First-principles data

| formula | symmetry | case | theory | result | observed |
|---|---|---|---|---|---|
| CaN2 | I4/mmm | - | PBEsol with the coupling to phonons | Sommerfeld coefficient γ 4.14 mJ/(mol K²) | - |
| ordered Ga₀.₅Al₀.₅N | P3m1 | +2% biaxial strain in (112̄0), no Poisson relaxation | PBEsol+D3 | mean electron mass 0.21 electron masses | - |
| LiCoF₄ | Cmmm | - | r²SCAN | energy of formation -2.53 eV per atom | - |
| K₃Ag₃P₂ | R3̄m | - | r²SCAN | volume 26.4 Å³ per atom | - |
| TiCo₃B₂ | P6/mmm | - | GGA-PBE | largest atomic moment 0.24 μB; magnetisation 0.00 T; size of the spin polarisation at Fermi level 0.0 %; lead of parallel spins over the best other order -0.5 meV per magnetic atom | - |
| NbSn₂ | Fddd | - | r2SCAN+rVV10 | volume 22.3 Å³ per atom | volume = 22.12 Å³/atom (diffraction) |
| HfZr₂SnO₈ | Amm2 | - | GGA-PBE | calculated smallest direct gap 3.014 eV | - |
| Fe₂CoIr | P4/mmm | - | r2SCAN+rVV10 | energy of formation -0.17 eV per atom | - |